Compound; Space group; measured; Method; Result
chalcopyrite MgSiAs₂; -; band gap 1.83 eV; hybrid DFT (HSE06); calculated energy gap 1.82 eV
MgCdSn2P4; I-4; -; HSE06 + SOC; intrinsic S at 900 K -535 μV K⁻¹